Computed values

We ran RPA@r2SCAN on RuCrTi2N4 (P-6m2) and found that its heat of formation is -0.61 eV/atom. When Rb4Mg3VF12 (Im-3m) is calculated with r2SCAN+U, the heat of formation is -3.43 eV/atom. We ran DFT (PBEsol) on AlInAsSb (Pmmn) and found that its heat of formation is 0.00 eV/atom. We ran DFT (r2SCAN) on Ga3GeCN3 (Pm) and found that its heat of formation is -0.38 eV/atom. We ran DFT (PBEsol) on Bi2Ba3 (P-3m1) and found that its heat of formation is -0.95 eV/atom. When RhIrGe4 (P4/mmm) is calculated with DFT (r2SCAN), the heat of formation is -0.26 eV/atom. When Ga5PBi2Sb2 (R3m) is calculated with DFT (PBEsol), the heat of formation is -0.04 eV/atom. When Mg2SiSe4 (Pnma) is calculated with DFT (r2SCAN), the heat of formation is -1.08 eV/atom. We ran hybrid DFT (HSE06) on TlKBr4 (Pnna) and found that its heat of formation is -1.06 eV/atom. We ran DFT (r2SCAN) on a random alloy of Lu0.5La1.5O3 (Ia-3) and found that its heat of formation is -3.69 eV/atom. When Cu3Sr2O5 (Cmmm) is calculated with DFT-LDA, the heat of formation is -1.84 eV/atom. When Y3LaS6 (R-3) is calculated with r2SCAN+rVV10, the heat of formation is -2.35 eV/atom. We ran DFT (r2SCAN) on Y2Co2Ge2C (C2/m) and found that its heat of formation is -0.62 eV/atom. We ran vdW-DF3-opt2 on Ga4AlBN4BiSb (Cm) (remark: doubtful: it includes the strain energy of another functional's geometry) and found that its heat of formation is -0.07 eV/atom. We ran rev-vdW-DF2 on Ge3S2Te4 (P3m1) and found that its heat of formation is -0.02 eV/atom. Experiment gives Ti2MgO5 (Cmcm) a formation enthalpy of -2509 kJ/mol (298 K, NIST-JANAF thermochemical tables). When karrooite (Ti2MgO5) (Cmcm) is calculated with hybrid DFT (HSE06), the heat of formation is -3.15 eV/atom.